Calculated properties

Compound; Symmetry; System; Functional; Result; measured
monoclinic ordered TbSe0.5S1.5; Cc, No. 9; -; r²SCAN; formation enthalpy -1.94 eV per atom; -
B4O5Cl2; C2; -; HSE06; calculated E_g (direct) 7.19 eV; -
rhombohedral Zr2GeTe2; R-3m, No. 166; -; r²SCAN+rVV10; volume per atom 26.0 Å^3/atom; -
orthorhombic NaTaO3; Pnma, No. 62; -; r²SCAN; "D_calc 7.15 g/cm^3; decomposition energy ΔE_d (compound minus competing phases) -57 meV per atom; cohesive energy E_c 6.41 eV per atom"; density = 7.119 g/cm³ (perovskite type, X-ray cell volume)
orthorhombic Na7(HPO4)2(PO4); Pmn21, No. 31; -; PBEsol; volume per atom 13.2 Å^3/atom; -
triclinic NaB3O5; P1, No. 1; -; r²SCAN; volume per atom 11.5 Å^3/atom; NaB3O5 (P21/c): volume = 11.12 Å³/atom (diffraction)
half-Heusler LiGaSn; F-43m; -; r²SCAN; formation enthalpy -0.25 eV per atom; -
Th2N2Te; P-3m1; -; r²SCAN; "D_calc 9.35 g/cm^3; cohesive energy E_c 6.74 eV per atom"; Th2N2Te (U2N2Sb type, I4/mmm): density = 9.44 g/cm³ (X-ray density, X-ray diffraction)
D022 VAl3; -; under uniaxial strain of -2.4% in the [110] direction, other dimensions fixed; PBEsol; lowest optical phonon frequency at Γ (imaginary shown as negative) 226.4 1/cm; -
tetragonal intermetallic NiAg; I41/amd, No. 141; -; EAM (force field); lowest optical phonon frequency at Γ (imaginary shown as negative) 126.4 1/cm; -
hexagonal intermetallic LiPd5Bi3; P63/mcm, No. 193; -; r²SCAN+rVV10; "D_calc 11.56 g/cm^3; decomposition energy ΔE_d (compound minus competing phases) 68 meV per atom; cohesive energy E_c 3.78 eV per atom; D(E_F) 0.39 per eV per atom"; -
monoclinic thallium mercury sulfide Tl2HgS2; P21/c, No. 14; -; HSE06; "calculated E_g (direct) 2.03 eV; calculated E_g (with SOC) 1.46 eV"; -